Computed values

cubic Li6RuH8 [Fm-3m] by r2SCAN meta-GGA => formation energy relative to the convex hull 13 meV atom⁻¹, E_coh 2.77 eV atom⁻¹, volumetric mass density 1.99 g/cm^3
ScNbPt2Sn2 [Pmn21] by HSE06 + SOC => thermoelectric power of the undoped crystal at 900 K -5 uV/K
Fddd TiGe2(001) on Pbca PdSe2(001) by r2SCAN+rVV10 (remark: this method failed a lab check: work of separation) => work of separation W_sep 1.04 J m-2
triclinic sodium orthoplumbate [P-1], Pb_Na defect, site 2i at 0.24 0.98 0.57 by r2SCAN with HSE06 band edges (remark: further charges may be stable) => unpaired-electron count n_unp at a net charge of +3 0.00, unpaired-electron count n_unp at a net charge of +2 1, unpaired-electron count n_unp at a net charge of +1 0.00
cubic Cs2KCrBr6 [Fm-3m] by r2SCAN+U+rVV10 => n-type DOS effective mass 7.4 m_0, effective density of states for electrons at T = 300 K 5e+20 per cm³, splitting between the lowest CB and the next like-spin CB 0.00 eV, effective mass of holes 2.2 m_0, hole DOS effective mass 7.7 m_0, valence band effective density of states N_v at 300 K 5.3e+20 per cm³
VWN3 [Pmc21] by r2SCAN meta-GGA => formation energy per atom -0.75 eV atom⁻¹
pauflerite (vanadyl sulfate) by r2SCAN+U => 3d-projected electron count per V site in the occupied bands 3.0, VBM-referenced center of mass of the occupied V 3d partial DOS -3.17 eV, 3p-projected electron count per S site in the occupied bands 1.2, VBM-referenced center of mass of the occupied S 3p partial DOS -7.55 eV, 2p-projected electron count per O site in the occupied bands 4.8, VBM-referenced center of mass of the occupied O 2p partial DOS -4.03 eV
triclinic RePCl9 [P-1] by r2SCAN+rVV10 => shear modulus 8.0 GPa, E-modulus 20.2 GPa, Poisson's ratio 0.27, volumetric mass density 3.27 g/cm^3, bulk modulus 14.5 GPa, Ranganathan–Ostoja-Starzewski anisotropy index 0.60
orthorhombic V6Fe12Ga5Ge [Pmmm] by PBEsol+DMFT at 600 K with a fixed double counting => minimum of the magnetic-ion character at the VBM and at the CBM (DMFT, 0 if gapless or if the gap is set by a wide band) 0.00 %, mean persistent Fe moment (DMFT) 0.30 μ_B
monoclinic barium orthotitanate [P21/c] by rVV10 => V/N 18.1 Å³ per atom [measured: volume = 17.65 Å³/atom (diffraction)]
Ag2B2TeS2Se [C2] by RS-DDH => theoretical lowest direct bandgap 2.212 eV
FeCoPd4Mn10 [C2/m] by DFT (PBEsol) (remark: doubtful) => V/N 12.0 Å³ per atom
monoclinic PdV2O6 [C2/c] by HSE06 hybrid DFT => theoretical E_g 2.30 eV
monoclinic LaSeS [P21/c] by r2SCAN+rVV10 => net magnetic moment μ 0.00 μB/atom
MgCdGe2P4 [I-4] by r2SCAN meta-GGA => α_a (300 K) 7.0 ppm/K, α_b (300 K) 7.0 ppm/K, coefficient of thermal expansion (CTE) in the c direction at 300 K 1.8 ppm/K
triclinic C8H9NSe [P-1], +1.5% biaxial strain in the (001) plane by r2SCAN+D3(BJ) (remark: doubtful) => hole eff. mass (directional harmonic avg.) 3.498 m_0
tetragonal NaCr2CmO8 [I-4m2] by r2SCAN meta-GGA => n-type DOS effective mass 1.3 m_0, effective density of states for electrons at T = 300 K 3.6e+19 per cm³, splitting between the lowest CB and the next like-spin CB 0.29 eV, effective mass of holes 9.8 m_0, hole DOS effective mass 16 m_0, valence band effective density of states N_v at 300 K 1.7e+21 per cm³
trigonal KNiAu3C6N6 [P312] by r2SCAN+rVV10 => net magnetic moment μ 0.12 μB/atom
orthorhombic Pb2PtO6 [Pnnm], temperature: 300 by r2SCAN meta-GGA (remark: without scattering by electrons) => lattice thermal conductivity along the most conductive direction at 300 K (BTE, r2SCAN) 7.98 W/m·K, lattice contribution to the thermal conductivity at 300 K (directional average, single isotope per element, r2SCAN + BTE) 7.28 W/m·K, phononic thermal conductivity κ_ph parallel to the crystallographic a axis at 300 K from the BTE at the r2SCAN level 7.98 W/m·K, κ_L along b at 300 K (r2SCAN, phonon BTE) 7.82 W/m·K, c-axis lattice thermal conductivity at 300 K from the Boltzmann transport equation with r2SCAN 5.99 W/m·K
monoclinic La6Ir3Pt [P21/m] by r2SCAN meta-GGA => 5d-projected electron count per Pt site in the occupied bands 9.0, centre of gravity of the occupied Pt 5d states with respect to the Fermi energy -3.22 eV
monoclinic Na3Li2TcO6 [C2/m] by HSE06 hybrid DFT => theoretical lowest direct bandgap 2.75 eV, theoretical band gap including spin-orbit coupling 2.65 eV
tetragonal Ca2MgNi4P3 [P-4m2] by r2SCAN meta-GGA => calcium electric field gradient (V_zz) 1.55 ×10²¹ V/m², asymmetry parameter of the electric field gradient at Ca 0.58, modulus of the calcium nuclear quadrupole coupling e²Qq/h 1.53 MHz, highest pure quadrupole resonance frequency of calcium 0.316 MHz, magnesium electric field gradient (V_zz) -0.02 ×10²¹ V/m²
Ba3Y4O9 [R32] by HSE06 hybrid DFT => theoretical lowest direct bandgap 4.79 eV, theoretical band gap including spin-orbit coupling 4.79 eV [measured: Ba3Y4O9 (R3): band gap = 5.59 eV (powder, diffuse reflectance)]
monoclinic YBC [C2/m] by r2SCAN meta-GGA => V/N 14.1 Å³ per atom